DFT results

We ran r2SCAN on Sr2Ag4AuZn3 [P-4m2, No. 115] and found that its volume is 22 Å³ per atom.
When a Mg substitutional on Dy in A-type Dy2O3 (growth conditions most conducive to defect formation) is calculated with r²SCAN with HSE06 band edges (remark: further charges may be stable), the formation energy with Fermi level in mid gap is -0.06 eV.
We ran r²SCAN+rVV10 on SnVS3 [Pnma] (at 300 K) and found that its frequency below which heat is carried (50%) is 42 cm-1 and its frequency below which heat is carried (90%) is 130 cm-1.
We ran r²SCAN+U on Bi2MnScO6 [C2/c] and found that its magnetic moment is 0.0 μB per atom.
We ran r²SCAN+U on NiFe(PO4)2 [P21/m, No. 11] and found that its energy above hull is 81 meV/atom and its density is 3.84 g/cm³.
We ran r²SCAN+rVV10 on Sb–Te–Se glass (36 at.% Sb, 42 at.% Te and 22 at.% Se) (remark: a learned potential made the glass) and found that its mean Born charge (Sb) is 3.63 e, its mean Born charge (Se) is -2.58 e and its mean Born charge (Te) is -1.76 e.
When Ta2NbAlB8 [P6/mmm] is calculated with r2SCAN, the field gradient Vzz (Ta) is 9.88 ×10²¹ V/m², the field gradient's asymmetry (Ta) is 0.00, the quadrupole coupling size (Ta) is 757 MHz, the highest NQR line (Ta) is 162 MHz, the field gradient Vzz (Nb) is 5.75 ×10²¹ V/m² and the field gradient's asymmetry (Nb) is 0.00.
We ran r2SCAN on NbIr3 [Pm-3m, No. 221] and found that its unscreened plasma energy of free electrons is 5.56 eV, its lowest plasmon is 13.64 eV, its sunlight absorbed by an opaque piece is 39 %, its daylight through a 10 nm film is 8 % and its mean interband ε2 from 800 to 2500 nm is 28.
When the (001) facet of Pd3Te2 [Cmcm, No. 63] (terminated by half a layer of Te, with Pd beneath) is calculated with r2SCAN, the outer atoms move out from slab middle (Te) is -0.08 Å.
When Mg2NbN3 [Cmcm, No. 63] is calculated with r2SCAN, the density is 4.86 g/cm³, the energy above competing phases is 175 meV/atom and the cohesive energy is 5.10 eV/atom.
When BaSn3S6 [P21/m, No. 11] is calculated with r²SCAN+rVV10, the mean Bader charge (Ba) is 1.47 e, the mean Bader charge (Sn) is 1.48 e and the mean Bader charge (S) is -0.98 e.
We ran r2SCAN on La2Pt4AuSn3 [P-4m2, No. 115] and found that its permittivity at 633 nm (ε1) is -0.44 and its permittivity at 633 nm (ε2) is 15.
We ran HSE06 on NbZr3Ga2 [Fmm2, No. 42] (remark: doubtful: it includes the strain energy of another functional's geometry) and found that its formation energy is -0.5 eV per atom.
When Ca3Si4 [Immm, No. 71] is calculated with r2SCAN, the calculated band gap is 0.0 eV. In the lab, Ca3Si4 (P63/m) shows a band gap of 0.63 eV (indirect; film composition close to Ca3Si4).
We ran r2SCAN on LaNiZnGa2 [Imm2, No. 44] and found that its reflectance (450 nm) is 52 %, its reflectance (550 nm) is 50 %, its reflectance (633 nm) is 54 % and its reflectance (650 nm) is 56 %.
We ran bond-order (force field) on wurtzite CdSe [P63mc] (-0.75% uniaxial strain along [11-20]) and found that its volume is 28 Å³ per atom. When unstrained CdSe (P63mc) is measured, the volume is 28.05 Å³/atom (diffraction).
When RhNi2Ag3 [P4/mmm] is calculated with r2SCAN, the lowest optical phonon at the zone centre (negative if imaginary) is 68.43 cm⁻¹.
We ran r2SCAN on celestine (SrSO4) and found that its quadrupole coupling size (S) is 1.00 MHz and its highest NQR line (S) is 0.563 MHz. As measured, it has a quadrupole coupling of 1.31 MHz (for S, for ³³S, by solid-state NMR).
We ran r2SCAN on Mg5ZrIr6 [Cmmm, No. 65] and found that its resistivity times mean free path along worst axis is 10.5 ×10⁻¹⁶ Ω m².
When NaSn2MoF8 [P-1] is calculated with r²SCAN+U, the formation energy is -2.6 eV per atom.
When CaSrSTe [R3m, No. 160] is calculated with optB88-vdW, the electron effective mass is 0.42 electron masses.
We ran r2SCAN on Hf2Ga2Al3 [C2/m, No. 12] and found that its electrons per atom (filled shells, Al 3p) is 2.1 and its band centre from the Fermi level (filled shells, Al 3p) is -4.00 eV.
When Zr4Zn3Al [P4/mmm, No. 123] is calculated with r2SCAN, the shear modulus is 39.6 GPa, the Young's modulus is 106 GPa, the Poisson ratio is 0.34, the density is 6.58 g/cm³, the hydrostatic bulk modulus is 109 GPa and the universal anisotropy index is 4.5.
When CdZnTeSe [R3m, No. 160] is calculated with Boltzmann equation in r²SCAN+rVV10, the share of the lattice thermal conductivity that is tunnelling between modes at 300 K by the Boltzmann equation in r2SCAN is 1.06 %, the ratio of the lattice thermal conductivity in r2SCAN with dispersion forces at 300 K in the best direction to that in the worst is 1.13, the lattice thermal conductivity in r2SCAN with dispersion forces at 300 K in the worst direction is 6.23 W/(m K), the mean width of the phonons, as a share of their frequency, in r2SCAN with dispersion forces at 300 K is 1.9 % and the mean lattice thermal conductivity at 300 K by the Boltzmann equation in r2SCAN is 6.76 W/(m K).